| formula | space group | system | theory | remark | result | experimental value |
|---|---|---|---|---|---|---|
| Li2HfN2 | No. 164 | - | HSE06 | - | magnetization M 0.00 μ_B/atom | - |
| DyAsSe | Pnma | at 600 K | r²SCAN | - | median phonon MFP for thermal transport 8.6 nm; median group velocity of heat-carrying phonons 2.0 km/s; median relaxation time τ of the heat carriers 4.5 ps | - |
| SrAlGaB2O7 | No. 146 | +1.5% biaxial strain in the (0001) plane | MACE-MPA-0 (machine-learned potential) | - | frequency of the lowest Γ-point optical mode (negative values denote imaginary frequencies) 42.51 cm^-1 | - |
| Mo4O11 | Cc | - | r2SCAN+U | - | 4d orbital population per Mo atom (occupied states) 3.4; VBM-referenced center of mass of the occupied Mo 4d partial DOS -5.69 eV; 2p orbital population per O atom (occupied states) 4.7; VBM-referenced center of mass of the occupied O 2p partial DOS -4.45 eV | - |
| MnP3O9 | No. 9 | - | r2SCAN+U | - | shortest P–O bond length 1.47 angstrom; shortest Mn–O bond length 1.91 angstrom | - |
| C15H13NO | Cc | - | r2SCAN+rVV10 | - | effective mass of electrons 3.00 m0 | - |
| Y3Ni4Ga4 | No. 71 | - | r²SCAN | - | interband part of Im ε(ω) at a photon energy of 0.5 eV 103; interband part of Im ε(ω) at a photon energy of 0.75 eV 51; interband part of Im ε(ω) at a photon energy of 1 eV 35; interband part of Im ε(ω) at a photon energy of 1.25 eV 26; interband part of Im ε(ω) at a photon energy of 1.5 eV 17; interband part of Im ε(ω) at a photon energy of 2 eV 13 | - |
| Ru2HfSi | No. 63 | - | r²SCAN | - | real part of the dielectric function at 633 nm 15; ε″(633 nm) 21 | - |
| NaGeSb | P63mc | +1% biaxial strain in the (0001) plane | r2SCAN+SOC | - | mean atomic volume 28.2 Å3/atom | - |
| Mn3GeAs2 | P63/mmc | - | r²SCAN | - | D_calc 6.27 g/cc; energy relative to competing phases 18 meV/atom; cohesive energy (E_coh) 3.56 eV per atom; density of states at the Fermi energy 0.44 per eV per atom | - |
| Li2MnInS4 | P2/m | - | r²SCAN | - | Fermi-level density of states 0.22 per eV per atom | - |
| NaNbTe2 | No. 160 | - | r2SCAN+rVV10 | - | mean atomic volume 25.1 Å3/atom | - |
| TiPdGe | F-43m | neutral Pd vacancy, 48-atom cell, from the pure elements | PBEsol | - | E_form 2.23 eV | - |
| Ta6W5Ru | Immm | - | HSE06 | - | DOS within ~0.4 eV of EF 0.471 states/eV per atom | - |
| BaMgAs2 | No. 187 | - | PBEsol | - | frequency of the lowest Γ-point optical mode (negative values denote imaginary frequencies) -36.81 cm^-1 | - |
| Sr3Sc(BO3)3 | R-3 | - | HSE06 | - | optical dielectric constant 3.02; refractive index (RI) 1.74; birefringence Δn 0.031; optical reflectivity at photon energies below Eg 0.073; electronic polarizability volume 18.7 Å³ per formula unit | - |
| YScO3(01-12) | No. 148 | O-terminated, with O and Y beneath, from the bulk band edges | HSE06 | - | surface electron affinity (EA) -0.13 eV | - |
| TbMoO4Br | P-1 | - | r²SCAN | - | ΔEf -2.65 eV per atom | - |
| Sc4Pt3Au | No. 166 | - | r²SCAN | - | L* value 73; CIE a* 4; CIELAB b* 36; metric chroma C*ab 36 | - |
| hcp Ta | No. 194 | - | LAK | doubtful: it includes the strain energy of another functional's geometry | total-energy difference E − E_Cccm 220.9 meV/atom | - |
| SnPb3Se2Te2 | No. 160 | - | r2SCAN+rVV10 | - | mean atomic volume 30.9 Å3/atom | - |
| tausonite (SrTiO3) | - | (1 0 0)-oriented surface, terminated by a half layer of TiO2, with SrO beneath, from the bulk band edges | r²SCAN | - | surface ionization potential (IP) 5.83 eV | SrTiO3 (cubic perovskite, Pm-3m): surface ionisation energy = 7.5 eV ((001) face, photoelectron spectroscopy) |
| AgHg2InS4 | No. 8 | - | r²SCAN | - | shear elastic modulus 14 GPa; E-modulus 39 GPa | - |
| 1T-NbTe2 | No. 164 | - | G₀W₀@r2SCAN | - | τe at 2 eV (G₀W₀) 3.3 fs; inelastic mean free path of electrons at 2 eV from one-shot GW 0.9 nm; inelastic mean free path of electrons at 5 eV from one-shot GW 1.6 nm; G0W0 quasiparticle lifetime of holes 2 eV below the Fermi level 6.9 fs; G0W0 hole inelastic mean free path at 2 eV 4.0 nm | - |
| SrSnS2F | No. 129 | - | r²SCAN | - | shear elastic modulus 24.2 GPa; E-modulus 63.1 GPa; Poisson's ratio 0.30; D_calc 4.50 g/cc; bulk modulus under hydrostatic loading 49.7 GPa; AU 1.6 | - |
| Ni2Sc2O7 | Fd-3m | Fe on Ni's site | HSE06 | further charges may be stable | (+/0) defect level above the top of the valence band 0.88 eV; (+/0) defect level below the bottom of the conduction band 1.13 eV | - |
| Tl4Ga4Se7Te | P3m1 | - | PBEsol0 | doubtful | theoretical band-gap energy 0.62 eV | - |
| Sr2MnS2F2 | P-4m2 | - | r²SCAN | - | mean Sr Bader volume 16.9 Å3; mean Mn Bader volume 13.9 Å3; mean S Bader volume 31.0 Å3; mean F Bader volume 13.6 Å3 | - |
| Li3SH | No. 221 | - | DD-RSH-CAM | - | theoretical band-gap energy 5.94 eV | - |
| Y3P2S | No. 71 | - | r²SCAN | - | interband part of Im ε(ω) at a photon energy of 3 eV 6.8; interband part of Im ε(ω) at a photon energy of 5 eV 8.3 | - |
| La2RhCuAs2O2 | No. 115 | at 300 K | r²SCAN | - | third-order force as a percentage of the second-order force for classical thermal displacements 20; percentage of the inverse lifetime of heat-carrying phonons due to four-phonon collisions 19; coherence contribution to lattice thermal conductivity in percent 6 | - |
| ZnTe | P6422 | +1.5% uniaxial strain along [0001] | WC | - | strain energy per atom 1.183 meV/atom; stress along the uniaxial loading direction (positive for tension) 1.030 GPa | - |